Pb₃Zr₅Si [No. 193]; DFT (r2SCAN); formation energy -0.57 eV/atom
BaCaAg [P21/c], (001) surface, ending in Ca over Ba; DFT (r2SCAN); tensile surface stress averaged over directions 0.6 N/m
Ti₂Tl₂O₇ [No. 12]; r²SCAN shifted to the HSE06 gap; refractive index at long wavelengths 2.11; electronic permittivity 4.47; refractive index at 589 nm 2.20; birefringence at long wavelengths 0.066; birefringence at 589 nm 0.082; Abbe number 18
PdCsF₆ [No. 166]; DFT (r2SCAN); net magnetic moment 0.12 μB/atom
CsRbIrF6 [P312]; DFT (r2SCAN); electrons per atom (filled shells, Cs 5p) 6.0; band centre from the valence band top (filled shells, Cs 5p) -7.25 eV; electrons per atom (filled shells, Rb 4p) 6.0; band centre from the valence band top (filled shells, Rb 4p) -9.66 eV; electrons per atom (filled shells, Ir 5d) 6.4; band centre from the valence band top (filled shells, Ir 5d) -3.22 eV
Hf₄S₇Cl [No. 156]; r²SCAN+rVV10; spin polarisation of the current, negative for the minority spin 0.00 %; root-mean-square Fermi velocity 3.23 10⁵ m/s; lowest plasma frequency of any direction 0.59 eV; resistivity times mean free path 34.2 10⁻¹⁶ Ω m²; resistivity times mean free path, along the best axis 23.4 10⁻¹⁶ Ω m²; resistivity times mean free path, along the worst axis 438.8 10⁻¹⁶ Ω m²
stillwellite-type BaBPO₅, V_B defect, at the defect's most favorable μ limit; r²SCAN with HSE06 band edges; formation energy with Fermi level in mid gap 0.89 eV
ZnCu₂SiSe₃S [No. 8]; HSE06+D3; calculated band gap 1.96 eV
PbHgP₁₄ [No. 62], Hᵢ defect, at the defect's most favorable μ limit; r²SCAN with HSE06 band edges; formation energy with Fermi level at valence band top (charge +1) 0.27 eV; formation energy with Fermi level at valence band top (charge 0) 1.93 eV; formation energy with Fermi level at valence band top (charge -1) 3.12 eV
HgCuAgSiS₄ [No. 82], electron transport; HSE06+SOC; Seebeck coefficient at 300 K (doping 1e+18 per cm³) -296 μV/K; Seebeck coefficient at 300 K (doping 1e+19 per cm³) -124 μV/K; Seebeck coefficient at 300 K (doping 1e+20 per cm³) -35 μV/K
SeF [No. 1]; r²SCAN+rVV10 shifted to the HSE06 gap; calculated onset above band gap 0.32 eV; onset of direct absorption at 10 per μm 2.52 eV; direct absorption at 589 nm 0.00 per μm; efficiency of an ideal solar cell 0.5 μm thick by direct absorption 14.3 %
amorphous B49H30N21 at 2.272 g/cm³; r²SCAN+rVV10 (remark: a learned potential made the glass); Young's modulus 274 GPa; mean coordination 4.56; mean bond length 1.659 Å; formation energy -0.318 eV/atom; pressure 9.7 GPa
Zr₂ScCaN₄ [No. 74]; DFT (r2SCAN); width of hyperbolic range 0.00 eV; mean interband ε2 from 800 to 2500 nm 0.97
InZn₅Ba₅ [No. 187]; DFT (r2SCAN); electrons per atom (filled shells, Ba 5p) 6.0; band centre from the Fermi level (filled shells, Ba 5p) -14.27 eV; electrons per atom (filled shells, Zn 3d) 10; band centre from the Fermi level (filled shells, Zn 3d) -7.22 eV; electrons per atom (filled shells, In 5s) 1.7; band centre from the Fermi level (filled shells, In 5s) -4.73 eV
AlCu₂Mo₃ [No. 123]; DFT (LDA); volume 13.5 Å³/atom
V4MnFe [C2/m]; DFT (r2SCAN); nearest neighbours (V–Fe) 2.54 Å; nearest neighbours (V–Mn) 2.54 Å
AuIn2SbTe2 [I-4m2]; rVV10; formation energy -0.12 eV/atom
MgCsH₃ [No. 166]; DFT (r2SCAN); rms displacement at 298 K (Cs, c) 0.140 Å; rms displacement at 298 K (Cs, perpendicular to c) 0.122 Å; rms displacement at 298 K (Mg, c) 0.097 Å; rms displacement at 298 K (Mg, perpendicular to c) 0.116 Å; rms displacement at 298 K (H, c) 0.164 Å; rms displacement at 298 K (H, perpendicular to c) 0.171 Å
1T-HfSe2 [P-3m1]; r²SCAN+rVV10; hole mass (in the ab plane) 0.70 m_e; hole mass (along c) 0.33 m_e
ZrCu₄Se₄ [No. 121]; DFT (r2SCAN); highest polar longitudinal frequency 305 cm-1
(001)-oriented Ta₂Sm₂O₇Cl₂ surface [No. 12], terminated by a half layer of O over Cl, from the bulk band edges; hybrid DFT (HSE06) (remark: 4f levels left out); surface ionization energy 9.53 eV
L12 FePd3 [Pm-3m], at 5 GPa; PBEsol+DMFT; largest lasting moment of a d shell in the paramagnet 2.985 μB; largest instantaneous moment of a d shell 3.095 μB
Al₄GaAs₅ [No. 119]; SCAN; volume 22.8 Å³/atom
TlMnVS3 [Cmcm]; r²SCAN+SOC; orbital moments (spins along [−0.24 1 0.02], V) -0.024 μB
3R-MoSe₂, ε_[112̄0] = +1.5%, uniaxial; r²SCAN+D3(BJ) (remark: without LO-TO splitting); highest zone-center phonon frequency 352 cm-1; vs observed: MoSe2 (2H, P63/mmc): highest zone-centre phonon 353 cm⁻¹ (few layers, film, 2 layers, 300 K, confocal Raman)
AuCa₆N [No. 12]; r²SCAN+rVV10; net spin moment (with spin-orbit coupling) 0.27 μB per formula unit
BaPdCr2O8 [P-3]; DFT (r2SCAN); hole mass (in the ab plane) 2.8 m_e; hole mass (along c) 4.4 m_e
α-GeTe [No. 160]; r²SCAN+SOC (remark: The undoped crystal's own electrons and holes change the coefficient by 10 μV/K or more up to 10¹⁸ per cm³ at 600 K and up to 10¹⁹ at 900 K, and the second set's often at heavier doping and lower temperature too. Those values hang on the gap, and on giving electrons and holes the same relaxation time. r2SCAN usually makes a gap too narrow. HSE06 gives these bands a gap of 0.61 eV); undoped conductivity over relaxation time (300 K) 0.0010 ×10¹⁸ per Ω m s; undoped conductivity over relaxation time (600 K) 0.19 ×10¹⁸ per Ω m s; undoped conductivity over relaxation time (900 K) 1.6 ×10¹⁸ per Ω m s
FeScGe [No. 139]; PBEsol+DMFT; largest lasting moment of a d shell in the paramagnet 0.297 μB; largest instantaneous moment of a d shell 1.731 μB; mass enhancement of the quasiparticles 1.432
IrTa₂Se₆ [No. 12]; r²SCAN+rVV10; elastic constant (C46) 15.8 GPa
Ba₂NaKBr₆ [No. 146]; PET-OMAD-S (machine-learned potential); shear modulus (Hill average) 4.09 GPa; Young's modulus (Hill average) 11.18 GPa; elastic constant C11 23.58 GPa; elastic constant C12 15.17 GPa; elastic constant C13 11.54 GPa; elastic constant C33 12.69 GPa
ScAl4N5 [R3m]; hybrid DFT (HSE06); calculated band gap 2.60 eV; vs observed: Sc0.20Al0.80N (wurtzite, P63mc): band gap 5.4 eV (film, optical absorption)